| Compound | Symmetry | System | Theory | Result | experimental value |
|---|---|---|---|---|---|
| hexagonal RbCuTe | P63/mmc, hexagonal | - | PET-OMAD, quasi-harmonic to first order (on a structure that the potential relaxed and DFT didn't) | orientationally averaged coefficient of linear thermal expansion α at 300 K from a machine-learned interatomic potential 20.5 ppm/°C; axial thermal expansivity along a at T = 300 K using a machine-learned force field 2.3 ppm/°C; αb (300 K, MLIP) 2.3 ppm/°C; αc (300 K, MLIP) 56.9 ppm/°C | - |
| triclinic Ca2(SeO3)(SeO4) | P-1, triclinic | - | r2SCANh | magnetic moment 0.00 μB/atom | - |
| rhombohedral Ba2Rh3Pd | R-3m, rhombohedral | - | r2SCAN+rVV10 | calculated E_gap 0.00 eV | - |
| NaLiCrO4 | Imma | - | r2SCAN, of the electrons alone | refraction index 1.783; linear birefringence 0.065 | - |
| AlB2-type YB2 | P6/mmm | - | LDA (VWN) | electronic density of states near the Fermi level (within about 0.2 eV) 0.332 states/eV per atom; Fermi velocity averaged over the Fermi surface 5.936 10⁵ m/s | - |
| trigonal LaYIrI | P-3m1, trigonal | - | r2SCAN+rVV10 | calculated density 7.66 g/cm³; energy above the lowest-energy combination of other phases 24 meV atom⁻¹; cohesive energy Ec 5.56 eV atom⁻¹; electronic DOS g(EF) 0.26 per eV per atom | - |
| orthorhombic TiNbCu2 | Pmmm, orthorhombic | using the TiMoCu2 cell parameters | GGA-PBEsol | calculated E_gap 0.00 eV | - |
| CrF3 | R-3c | - | GGA-PBE | maximum on-site magnetic moment 2.33 μ_B; Js 0.00 T; lowest energy among non-FM spin configurations, referenced to FM -15.6 meV per magnetic atom | ordered moment 3 μB (rhombohedral VF3 type, for Cr, neutron diffraction) |
| rock salt MgO | - | -1% isotropic strain within the (001) plane | GGA-PBEsol | calculated E_gap 4.74 eV | unstrained MgO (Fm-3m): band gap 7.8 eV |
| 2H-SnS2 | - | - | PBE+D3(BJ) | calculated E_gap 1.18 eV | band gap 2.1 eV (berndtite) |
| monoclinic InGa5N6 | Cm, monoclinic | uniaxially strained by +3% along [001], zero transverse strain | GGA-PBEsol | calculated minimum direct energy gap 0.937 eV | - |
| hexagonal Hf3Sb (0001) | P63/mmc, hexagonal | 7.7 Å thick layer | GGA-PBE | average nearest-neighbor distance 3.054 Å; film thickness (nucleus to nucleus) 5.562 Å; minimum interatomic distance 3.034 Å | - |
| Na2O | Fm-3m | - | the RPA on the volume (on PBEsol's orbitals) | RPA equilibrium volume 14.11 Å³/atom | volume 14.25 Å³/atom (diffraction) |
| zinc-blende BeS | F-43m | -1.5% uniaxial strain along [111] | PET-OMAD-S (machine-learned potential) | lowest optical phonon frequency at Γ (imaginary shown as negative) 577.3 cm-1 | - |
| GaIn2P3 | I-4m2 | - | PET-MAD-S 1.6 (machine-learned potential) | ΔEf -0.40 eV atom⁻¹ | - |
| tetragonal CaZnO2 | I41/amd, tetragonal | - | GGA-PBEsol | lowest optical phonon frequency at Γ (imaginary shown as negative) -124.8 cm-1 | - |